Calculated properties

Compound	Space group	System	measured	Functional	Remark	Result
AgBr5CuNa	C2/c	-	-	r2SCAN+U+rVV10	-	Vzz(Na) 0.50 ×10²¹ V/m²; asymmetry parameter of the electric field gradient at Na 0.42; magnitude of the Na quadrupole coupling constant 1.26 MHz; Na NQR frequency ν_NQR (highest line) 0.648 MHz; Vzz(Ag) -5.74 ×10²¹ V/m²; asymmetry parameter of the electric field gradient at Ag 0.17
Au2CdGeS4	Pmn21	under biaxial strain of +1.6% in the (100) plane, other dimensions fixed	-	DFT (PBEsol)	doubtful	hole effective mass mh* harmonically averaged over directions 0.733 m_0
N4SiTa3	Pm-3m	-	-	G0W0 from r2SCAN	-	hot-electron lifetime at 2 eV (G0W0) 3.9 fs; λ_IMFP of electrons at an energy of 2 eV (G0W0) 1.9 nm; λ_IMFP of electrons at an energy of 5 eV (G0W0) 1.22 nm; hot-hole lifetime at 2 eV (G0W0) 5.9 fs; G0W0 hole inelastic mean free path at 2 eV 5.8 nm
GeS	P4/nmm	(101) surface, ending in S over Ge, from the bulk band edges	GeS (Pnma): surface electron affinity 4.11 eV (photoemission ionisation energy minus band gap)	r2SCAN+rVV10	-	conduction band minimum below the vacuum level 4.13 eV
AlCrTi	Amm2	-	-	DFT (r2SCAN)	-	Bader partial charge averaged over Ti sites 1.08 e; Bader partial charge averaged over Cr sites -0.78 e; Bader partial charge averaged over Al sites -0.30 e
ScAgCuZn	F-43m	-	-	DFT (PBEsol)	without LO-TO splitting	ω_max(Γ) 242 cm^-1
CaGe2IrRu	I-4m2	in the CaCoRuGe2 lattice	-	DFT (PBEsol)	-	lowest optical-branch frequency at the BZ center (negative for an imaginary mode) 116.8 cm^-1
Cu2GeSeS2	Cmc21	-	-	DFT (r2SCAN)	-	density 4.91 g/cc; energy relative to the most stable decomposition products 16 meV per atom; energy of cohesion 3.72 eV atom⁻¹